Experimental results

compound	volume of the conventional unit cell (experimental) [Å³]
K2RhF6 (P-3m1, 9 atoms per cell)	132.7
BaPt2 (Fd-3m, 24 atoms per cell, powder)	496.8